Computed values

Within MACE-MPA-0 (machine-learned potential), Zr2Ti2Cr3N7 (R3m) is found to have an elastic constant C44 of 119.6 GPa and a Poisson's ratio (Hill average) of 0.285. Within PET-OMAD-S (machine-learned potential), VTa4HfC6 (P-3m1) is found to have an elastic constant C44 of 209.3 GPa, a Poisson's ratio (Hill average) of 0.253, a longitudinal speed of sound in a polycrystal of 6.262 km/s, a transverse speed of sound in a polycrystal of 3.599 km/s and an elastic Debye temperature of 539.0 K. ordered Ge0.2Si0.8 (I41/amd) was studied in GFN1-xTB (tight binding), where its elastic constant C44 equals 53.18 GPa, its Poisson's ratio (Hill average) equals 0.274, its Vickers hardness (empirical estimate) equals 6.562 GPa, its longitudinal speed of sound in a polycrystal equals 7.142 km/s, its transverse speed of sound in a polycrystal equals 3.983 km/s and its elastic Debye temperature equals 468.2 K. Measurements on Ge0.2Si0.8 (alloy, Fd-3m) find a Poisson's ratio of 0.235 (polycrystal, n-type, ball milled and hot pressed) and a nanoindentation hardness of 13.7 GPa (polycrystal, n-type, ball milled, spark plasma sintered). Zr2Co (I4/mmm) was studied in PET-OMat-S (machine-learned potential), where its elastic constant C44 equals 31.37 GPa, its Poisson's ratio (Hill average) equals 0.351, its longitudinal speed of sound in a polycrystal equals 4.670 km/s, its transverse speed of sound in a polycrystal equals 2.237 km/s and its elastic Debye temperature equals 284.0 K. In the lab, Zr2Co (I4/mcm) shows a Debye temperature of 260 K (polycrystal, calorimetric, T^3 term of low-temperature specific heat at 9 T). In the lab, Zr2Co (tetragonal CuAl2-type, I4/mcm) shows a transverse speed of sound of 1.736 km/s (300 K, ultrasonic sound velocity). Within PET-OMat-S (machine-learned potential), Cu3SiTe4 (I-42m) is found to have an elastic constant C44 of 21.86 GPa, a Poisson's ratio (Hill average) of 0.367, a longitudinal speed of sound in a polycrystal of 3.599 km/s, a transverse speed of sound in a polycrystal of 1.652 km/s and an elastic Debye temperature of 186.7 K. MgCdGe2P4 (I-4) was studied in PET-OMAD-S (machine-learned potential), where its elastic constant C44 equals 41.17 GPa, its Poisson's ratio (Hill average) equals 0.305, its longitudinal speed of sound in a polycrystal equals 5.399 km/s, its transverse speed of sound in a polycrystal equals 2.862 km/s and its elastic Debye temperature equals 339.8 K. Within rVV10, bcc sodium (remark: from a calculation that gave no moduli) is found to have an elastic constant C44 of 6.2 GPa and an elastic constant C66 of 6.2 GPa. As measured, it has a C44 of 4.2 GPa (300 K). Within PET-MAD-S 1.6 (machine-learned potential), LaCu2P2 (P4/nmm) is found to have an elastic constant C44 of 60.43 GPa, a Poisson's ratio (Hill average) of 0.324, a longitudinal speed of sound in a polycrystal of 4.740 km/s, a transverse speed of sound in a polycrystal of 2.419 km/s and an elastic Debye temperature of 315.7 K. PbMgSeTe (P63mc) was studied in PET-OMat-S (machine-learned potential), where its elastic constant C44 equals 3.95 GPa, its highest zone-centre vibration of the computed cell equals 254.4 cm⁻¹, its Poisson's ratio (Hill average) equals 0.365, its longitudinal speed of sound in a polycrystal equals 2.635 km/s, its transverse speed of sound in a polycrystal equals 1.214 km/s and its elastic Debye temperature equals 126.8 K. TiMn2Mg (P4/mmm) was studied in MACE-MPA-0 (machine-learned potential), where its elastic constant C44 equals 67.70 GPa, its Poisson's ratio (Hill average) equals 0.284, its longitudinal speed of sound in a polycrystal equals 5.345 km/s, its transverse speed of sound in a polycrystal equals 2.935 km/s and its elastic Debye temperature equals 395.3 K. La2GaSi2Ge (P-6m2) was studied in PET-OMat-S (machine-learned potential), where its elastic constant C44 equals 52.55 GPa, its Poisson's ratio (Hill average) equals 0.285, its longitudinal speed of sound in a polycrystal equals 4.290 km/s, its transverse speed of sound in a polycrystal equals 2.354 km/s and its elastic Debye temperature equals 275.9 K. Within MACE-MPA-0 (machine-learned potential), Li2AgInCl6 (R3) is found to have an elastic constant C44 of 4.69 GPa, a Poisson's ratio (Hill average) of 0.373, a longitudinal speed of sound in a polycrystal of 3.292 km/s, a transverse speed of sound in a polycrystal of 1.482 km/s and an elastic Debye temperature of 175.8 K. Within PET-OMat-S+D3(BJ) (machine-learned potential), wurtzite mercuric telluride is found to have an elastic constant C44 of 11.04 GPa, a Poisson's ratio (Hill average) of 0.357, a longitudinal speed of sound in a polycrystal of 2.743 km/s, a transverse speed of sound in a polycrystal of 1.295 km/s and an elastic Debye temperature of 132.4 K. In experiments on HgTe (F-43m), the Poisson's ratio is 0.35 (290 K, Hill average from single-crystal stiffnesses) and the longitudinal speed of sound is 2.76 km/s (298 K). In experiments on HgTe (zincblende, F-43m), the Debye temperature is 143 K (T → 0 limit, from elastic constants, ultrasonic pulse superposition). ordered HfSe0.5S0.5 (P-3m1) was studied in MACE-MPA-0 (machine-learned potential), where its elastic constant C44 equals 108.3 GPa, its Poisson's ratio (Hill average) equals 0.267, its longitudinal speed of sound in a polycrystal equals 4.880 km/s, its transverse speed of sound in a polycrystal equals 2.751 km/s and its elastic Debye temperature equals 346.6 K. Ba2ZrS2Te2 (I4/mmm) was studied in DFT-PBEsol, where its elastic constant C44 equals 11.80 GPa, its Poisson's ratio (Hill average) equals 0.293, its longitudinal speed of sound in a polycrystal equals 3.911 km/s, its transverse speed of sound in a polycrystal equals 2.115 km/s and its elastic Debye temperature equals 225.2 K. Ag8In (I4/mmm) was studied in PET-OMAD-S (machine-learned potential), where its elastic constant C44 equals 45.77 GPa, its Poisson's ratio (Hill average) equals 0.349, its longitudinal speed of sound in a polycrystal equals 3.830 km/s, its transverse speed of sound in a polycrystal equals 1.845 km/s and its elastic Debye temperature equals 239.8 K. Within PET-OMat-S (machine-learned potential), ScHf2Fe9 (R-3m) is found to have an elastic constant C44 of 60.85 GPa, a Poisson's ratio (Hill average) of 0.257, a longitudinal speed of sound in a polycrystal of 4.737 km/s, a transverse speed of sound in a polycrystal of 2.711 km/s and an elastic Debye temperature of 376.3 K. lead(II) molybdate (I41/a) (at 16 gigapascals) was studied in PET-MAD-S 1.6 (machine-learned potential), where its elastic constant C44 equals 33.04 GPa, its Poisson's ratio (Hill average) equals 0.429, its longitudinal speed of sound in a polycrystal equals 4.542 km/s, its transverse speed of sound in a polycrystal equals 1.597 km/s and its elastic Debye temperature equals 231.4 K. Experiment gives PbMoO4 (I41/a) at ambient pressure a C44 of 26.4 GPa (experiment of Gabrielyan 1975). Experiment gives PbMoO4 (I41/a) at ambient pressure a Poisson's ratio of 0.342 (298 K, Hill average from single-crystal elastic constants, ultrasonic pulse), a longitudinal speed of sound of 3.66 km/s and a transverse speed of sound of 1.876 km/s (298 K, Hill average from single-crystal elastic constants, ultrasonic pulse). Experiment gives PbMoO4 (scheelite, I41/a) at ambient pressure a Debye temperature of 190 K (from elastic constants). Mg6Co2Ag (P-3m1) was studied in MACE-MPA-0 (machine-learned potential), where its elastic constant C44 equals 17.12 GPa, its Poisson's ratio (Hill average) equals 0.336, its longitudinal speed of sound in a polycrystal equals 4.735 km/s, its transverse speed of sound in a polycrystal equals 2.355 km/s and its elastic Debye temperature equals 303.8 K. ZrAuIn (P-6m2) was studied in PET-OMAD-S (machine-learned potential), where its elastic constant C44 equals 50.92 GPa, its highest zone-centre vibration of the computed cell equals 195.0 cm⁻¹, its Poisson's ratio (Hill average) equals 0.307, its longitudinal speed of sound in a polycrystal equals 4.085 km/s, its transverse speed of sound in a polycrystal equals 2.154 km/s and its elastic Debye temperature equals 265.2 K. Fe4Al3Si (P4/mmm) was studied in MACE-MPA-0 (machine-learned potential), where its elastic constant C44 equals 147.2 GPa, its Poisson's ratio (Hill average) equals 0.240, its longitudinal speed of sound in a polycrystal equals 7.201 km/s, its transverse speed of sound in a polycrystal equals 4.211 km/s and its elastic Debye temperature equals 620.2 K. CaMg2PAs (P3m1) was studied in PET-OMat-S (machine-learned potential), where its elastic constant C44 equals 40.58 GPa, its Poisson's ratio (Hill average) equals 0.208, its longitudinal speed of sound in a polycrystal equals 6.002 km/s, its transverse speed of sound in a polycrystal equals 3.643 km/s and its elastic Debye temperature equals 422.9 K. Within DFT-PBEsol, neptunium monophosphide (Pm-3m) is found to have an elastic constant C44 of 20.46 GPa, a largest spin moment on one atom of 3.330 μB, a Poisson's ratio (Hill average) of 0.387, a longitudinal speed of sound in a polycrystal of 3.559 km/s, a transverse speed of sound in a polycrystal of 1.527 km/s and an elastic Debye temperature of 194.8 K. In the lab, NpP (NaCl type, Fm-3m) shows an ordered moment of 2.3 μB (for Np, larger of two moments in 3+3- structure). Ta2MoPd9 (P4/mmm) was studied in SevenNet-l3i5 (machine-learned potential), where its elastic constant C44 equals 58.83 GPa, its Poisson's ratio (Hill average) equals 0.370, its longitudinal speed of sound in a polycrystal equals 4.529 km/s, its transverse speed of sound in a polycrystal equals 2.056 km/s and its elastic Debye temperature equals 276.2 K. Be4ZnS5 (I-4m2) was studied in PET-OMat-S+D3(BJ) (machine-learned potential), where its elastic constant C44 equals 71.91 GPa, its Poisson's ratio (Hill average) equals 0.245, its longitudinal speed of sound in a polycrystal equals 7.693 km/s, its transverse speed of sound in a polycrystal equals 4.468 km/s and its elastic Debye temperature equals 598.9 K. Within MACE-MPA-0 (machine-learned potential), Cu2CrSbTe4 (R-3m) ((1,1) superlattice) is found to have an elastic constant C44 of 1.52 GPa and a Poisson's ratio (Hill average) of 0.402. Within DFT-PBEsol, CdGaSbS (R3m) is found to have an elastic constant C44 of 20.49 GPa, a Poisson's ratio (Hill average) of 0.303, a longitudinal speed of sound in a polycrystal of 4.115 km/s, a transverse speed of sound in a polycrystal of 2.188 km/s and an elastic Debye temperature of 243.6 K. ZrSn3Se8 (P-3m1) was studied in DFT (LDA), where its elastic constant C44 equals 11.77 GPa and its Poisson's ratio (Hill average) equals 0.309. CaYPd2 (P4/mmm) was studied in PET-OMat-S (machine-learned potential), where its elastic constant C44 equals 21.83 GPa, its Poisson's ratio (Hill average) equals 0.312, its longitudinal speed of sound in a polycrystal equals 3.834 km/s, its transverse speed of sound in a polycrystal equals 2.003 km/s and its elastic Debye temperature equals 237.4 K. AuNi2VS4 (P-42m) was studied in PET-OMat-S (machine-learned potential), where its elastic constant C44 equals 10.39 GPa, its Poisson's ratio (Hill average) equals 0.309, its longitudinal speed of sound in a polycrystal equals 3.717 km/s, its transverse speed of sound in a polycrystal equals 1.956 km/s and its elastic Debye temperature equals 238.0 K. PtPd3Fe4 (I4/mmm) was studied in EAM (force field), where its elastic constant C44 equals 88.98 GPa, its Poisson's ratio (Hill average) equals 0.357, its longitudinal speed of sound in a polycrystal equals 4.677 km/s, its transverse speed of sound in a polycrystal equals 2.203 km/s and its elastic Debye temperature equals 312.6 K. Within PET-OMAD-S (machine-learned potential), HgZn4S4Se (R3m) is found to have an elastic constant C44 of 18.72 GPa, a Poisson's ratio (Hill average) of 0.337, a longitudinal speed of sound in a polycrystal of 4.358 km/s, a transverse speed of sound in a polycrystal of 2.163 km/s and an elastic Debye temperature of 262.4 K.